Task: estimate the rev-vdW-DF2 result for Bi5Sb3C6H12Te10Cl4 (P1).
Answer: E_form -0.28 eV atom⁻¹

Q: What does r2SCAN+rVV10 with HSE06 band edges give for a ZnTe (110)/Ca2Si (100) junction, fit 2?
A: The VBO (film − the substrate) is -0.590 eV and the CBO (film − the substrate) is 0.767 eV.

Task: estimate the DFT (r2SCAN) result for Ag6InGa (P4/mmm).
Answer: volume per atom 17.6 A^3/atom

Q: What does DFT (PBEsol) give for NaLuPo2 (R-3m) (+1.6% uniaxial strain along [11-20])?
A: The minimum optical phonon frequency ω_min at the Γ point (imaginary modes negative) is 68.59 cm^-1.

Task: estimate the DFT (r2SCAN) result for Sr2Cu7 (R-3m).
Answer: reflectivity (450 nm) 54 %, reflectivity (550 nm) 57 %, reflectivity (633 nm) 69 % and reflectivity (650 nm) 71 %

Q: What does Boltzmann equation in r2SCAN give for antiperovskite Ca3SnO (Pm-3m)?
A: The fraction of the phonon thermal conductivity carried by interband tunneling at 300 K (r2SCAN BTE) is 3.68 %, the max/min LTC anisotropy at 300 K (DFT-r2SCAN + BTE) is 1.00, the minimum principal component of κ_ph(300 K) from the BTE at the r²SCAN level is 6.84 W/(m K), the mean fractional phonon linewidth at T = 300 K from r²SCAN Boltzmann transport calculations is 1.54 % and the mean phonon thermal conductivity at 300 K calculated with the r2SCAN functional is 6.84 W/(m K).
Experiment gives Ca3SnO (Pm-3m) a thermal conductivity of 1.7 W/(m K) (polycrystal, doped, 290 K, four-contact measurement).

Q: What does r2SCAN+rVV10 give for cubic ZnS (100)/BaSnF6 (10-10)?
A: The work of separation is 0.384 J m-2, the shortest interfacial contact distance is 2.18 Å and the dipole potential step across the interface is 0.507 eV.

Task: estimate the hybrid DFT (HSE06) result for Ni substituting for Cu in Pd4Cu (I4/mmm) (1 in 5) (remark: doubtful: the cells may be in different spin or electronic states, so their differences needn't come from the stated change).
Answer: substitution energy E_sub -0.81 eV

Task: estimate the r2SCAN+rVV10 result for CsHgAsCl6 (P312).
Answer: E above hull 99 meV per atom, energy of cohesion 2.53 eV atom⁻¹, D_calc 3.45 g/cm³ and SOC-corrected formation energy -1.145 eV atom⁻¹

Q: What does DFT (r2SCAN) give for Mg7Cu (P-6m2)?
A: The 400–700 nm absorption cross section per volume of a sphere in water in the small-particle limit is 5.6 μm²/μm³ and the 700–1350 nm absorption cross section per volume of a sphere in water in the small-particle limit is 1.4 μm²/μm³.

Task: estimate the DFT (r2SCAN) result for TiSi2-type TiGe2.
Answer: highest phonon energy ħω_max 39 meV

Q: What does DFT (r2SCAN) give for NdPaC2 (10-17) (R-3m)?
A: The work function is 2.29 eV.

Q: What does r2SCAN with HSE06 band edges give for N on S's site in CuInSeS (Cc) (in the growth that favours it most)?
A: The energy of formation for net charge 0 with the electron chemical potential at the VBM is 3.11 eV and the energy of formation for net charge -1 with the electron chemical potential at the VBM is 3.16 eV.

Task: estimate the hybrid DFT (HSE06) result for Y3CoNi2 (P4/mmm).
Answer: E_form -0.41 eV atom⁻¹

Task: estimate the DFT (r2SCAN) result for a neutral missing Se atom in Si2Se (Pmmn).
Answer: change in net magnetic moment per vacancy 0.00 μ_B

Task: estimate the vdW-DF2 result for YLuCl2Br4 (C2) (under biaxial strain of -0.75% in the (001) plane).
Answer: calculated minimum direct energy gap 3.904 eV